Compound & Space group & Case & Method & Remark & Result & measured \\
\hline
MnCrTiO$_{6}$ & P4$_{2}$nm & - & r²SCAN+U & - & number of electrons in occupied 3d states per Mn atom 4.7; normalized first moment of the occupied Mn 3d projected density of states about the VBM -4.63 eV; number of electrons in occupied 3d states per Cr atom 3.9; normalized first moment of the occupied Cr 3d projected density of states about the VBM -3.37 eV; number of electrons in occupied 3d states per Ti atom 1.8; normalized first moment of the occupied Ti 3d projected density of states about the VBM -4.03 eV & - \\
Ba$_{2}$Sr$_{2}$CaTi$_{5}$O$_{15}$ & Amm2 & - & DFT-r2SCAN & - & computed Kane energy E$_{P}$ of the lowest direct interband transition 0.00 eV & - \\
Zr3Pd4Sb4 & I-42m & - & DFT-r2SCAN & - & powder SHG coefficient 95.7 pm/V; max. d$_{SHG}$ (all polarizations parallel) 131 pm/V; Miller δ 0.023 pm/V & - \\
FeCo5Pt4 & Amm2 & - & DFT-PBEsol & - & cell volume per atom 12.7 A^3/atom & - \\
RbBa$_{2}$VO$_{5}$ & I4/mcm & (100) face & DFT-r2SCAN & - & surface energy σ 0.56 J/m² & - \\
SrTi(PO$_{4}$)$_{2}$ & C2/c & - & DFT-r2SCAN & - & elastic stiffness C44 71.6 GPa; elastic stiffness C55 39.2 GPa; elastic stiffness C66 51.1 GPa; elastic stiffness C15 9.0 GPa; elastic stiffness C25 6.4 GPa; elastic stiffness C35 3.1 GPa & - \\
Ti4Cr & I4/m & - & DFT-HSE06 & - & lowest optical phonon frequency at Γ (imaginary shown as negative) 89.57 cm-1 & - \\
CuAl & Pm & - & EAM (force field) & - & cell volume per atom 14.5 A^3/atom & CuAl (C2/m): volume = 14.03 Å³/atom (diffraction) \\
1L-In2Se3-tet/1L-WS$_{2}$ & - & - & r²SCAN+rVV10 with HSE06 band edges & this method failed a lab check: barrier for holes & VBO (WS$_{2}$ relative to In$_{2}$Se$_{3}$-tet) -0.367 eV & - \\
NaLi$_{2}$CrF$_{6}$ & R-3 & - & SevenNet-l3i5 (machine-learned potential) & without LO-TO splitting & ω$_{max}$(Γ) 501 cm-1 & - \\
Ni$_{16}$GeP$_{5}$ & P-1 & - & DFT-r2SCAN & - & ΔH$_{f}$ -0.44 eV atom⁻¹ & - \\
Na2ScPuS4 & P2/m & - & DFT-r2SCAN & - & Bader partial charge averaged over Na sites 0.87 e; Bader partial charge averaged over Sc sites 1.89 e; Bader partial charge averaged over Pu sites 1.81 e; Bader partial charge averaged over S sites -1.36 e & - \\